Simulation summary

According to DFT-r2SCAN, a substitutional Ge impurity at the Al site (GeAl) in orthorhombic MnAlF₅ [Cmcm, No. 63] (1 in 6) has a largest spin moment on one atom of 4.374 μB. At the DFT-PBEsol level, the (112̄0) surface of rhombohedral MgSc₂MnO₆ [R3̄, No. 148] (5.3 Å film) shows a largest spin moment on one atom of 2.377 μB. According to optB86b-vdW+U, orthorhombic CuGeO₃ (-0.5% biaxial strain in the (001) plane) (remark: not the ground state) has a largest spin moment on one atom of 0.759 μB. At the AK13 level, a neutral vacant As site (VAs) (next to 3 Al and 1 In) in trigonal InAl₃P₂As₂ [P3m1, No. 156] (72-atom cell) shows a largest spin moment on one atom of 0.204 μB. According to HISS, the (100) surface of tetragonal RbNa₂NiO₂ [I4/mmm, No. 139] (9.3 Å film) has a largest spin moment on one atom of 0.947 μB. In the lab, unstrained CuV2O6 (triclinic, P-1) shows an ordered moment of 0.7 μB (for Cu, 0 K, powder neutron diffraction with NMR extrapolation). At the rev-vdW-DF2+U level, triclinic CuV₂O₆ [P1̄, No. 2] (-0.5% uniaxial strain along [001]) shows a largest spin moment on one atom of 0.749 μB. According to DFT-r2SCAN, MgNiO2 [P4/mmm] has a largest spin moment on one atom of 1.700 μB. At the HSEsol level, monoclinic MnTaSe₃ [P2₁/m, No. 11] (at 2 GPa) shows a largest spin moment on one atom of 4.068 μB. According to DFT-HSE06, cubic Fr₂MoAgCl₆ [Fm3̄m, No. 225] has a largest spin moment on one atom of 2.323 μB. At the vdW-DF level, tetragonal Ti₄IrCo [P4/mmm, No. 123] (remark: doubtful) shows a largest spin moment on one atom of 0.311 μB. According to MS1, a neutral vacant As site (VAs) (site 2 of 6) in rhombohedral GaAl₆PAs₆ [R3m, No. 160] (42-atom cell) has a largest spin moment on one atom of 0.074 μB. At the DFT-PBEsol level, LaFeF6 [Fm-3m] (+0.8% biaxial strain in the (110) plane) shows a largest spin moment on one atom of 4.062 μB, an energy relative to the unstrained cell of 0.893 meV/atom and a mean in-plane stress, positive in tension of 0.922 GPa. At the DFT-PBEsol level, tetragonal Sr₂FeO₃F [I4mm, No. 107] shows a largest spin moment on one atom of 3.341 μB. According to DFT-PBEsol, a substitutional W impurity at the Ti site (WTi) in LiNbO3-type MgTiO₃ (1 in 8) (remark: doubtful: two programs disagree under PBEsol) has a largest spin moment on one atom of 0.912 μB. According to DFT-HSE06, rhombohedral Ag₂MoBr₆ [R3̄, No. 148] (+0.5% uniaxial strain along [11-20]) has a largest spin moment on one atom of 1.853 μB. According to DFT-HSE06, orthorhombic Mg₂MnSe₃ [Imm2, No. 44] (at 4 GPa) has a largest spin moment on one atom of 4.436 μB. According to DFT-r2SCAN, RaMoF6 [R-3m] (-2% biaxial strain in the (11-20) plane) has a largest spin moment on one atom of 1.699 μB and a mean in-plane stress, positive in tension of -2.545 GPa. According to vdW-DF-cx, monoclinic CsVAs₂O₇ [C2, No. 5] (+3% biaxial strain in the (010) plane) has a largest spin moment on one atom of 1.806 μB. According to SCAN, orthorhombic HfTi₂VO₈ [C222, No. 21] has a largest spin moment on one atom of 0.939 μB. According to LDA+SOC, rhombohedral BaRuF₆ [R3̄m, No. 166] has a largest spin moment on one atom of 1.479 μB and a largest orbital moment on one atom, in size of 0.253 μB. At the DFT-r2SCAN level, Mn3ZnS2Te2 [R3m] (remark: not the ground state) shows a largest spin moment on one atom of 4.521 μB. At the DFT-r2SCAN level, rhombohedral ScCr₂AlO₆ [R3, No. 146] (-0.8% uniaxial strain along [0001]) shows a largest spin moment on one atom of 2.589 μB, an orbital moment of the most magnetic element of -0.022 μB, an energy relative to the unstrained cell of 0.518 meV/atom and a uniaxial stress, positive in tension of -2.098 GPa. At the DFT-r2SCAN level, tetragonal BaSmFe₂O₅ [P4/mmm, No. 123] shows a largest spin moment on one atom of 5.014 μB. According to MS1, trigonal CsScMnBr₆ [P312, No. 149] has a largest spin moment on one atom of 4.546 μB. At the DFT-PBEsol level, rhombohedral SrBiFeNbO₆ [R3, No. 146] (-2.25% biaxial strain in the (0001) plane, other dimensions held) shows a largest spin moment on one atom of 3.458 μB, an energy relative to the unstrained cell of 12.93 meV/atom and a mean in-plane stress, positive in tension of -7.723 GPa. According to DFT-r2SCAN, rhombohedral HoKSe₂ [R3̄m, No. 166] has a largest spin moment on one atom of 3.847 μB. According to PBEsol+SOC, orthorhombic GdF₃ has a largest spin moment on one atom of 6.762 μB and a largest orbital moment on one atom, in size of 0.011 μB. According to DFT-HSE06, trigonal Mo₂VSe₂Te₄ [P3m1, No. 156] (+2% biaxial strain in the (0001) plane, other dimensions held) has a largest spin moment on one atom of 1.430 μB. According to DFT-HSE06, the (100) surface of tetragonal CaMnFeSi₂ [I4̄m2, No. 119] (3.8 Å film) has a largest spin moment on one atom of 3.966 μB. At the DFT-PBEsol level, the (101̄0) surface of hexagonal URhIn [P6̄2m, No. 189] (6.2 Å film) shows a largest spin moment on one atom of 2.147 μB.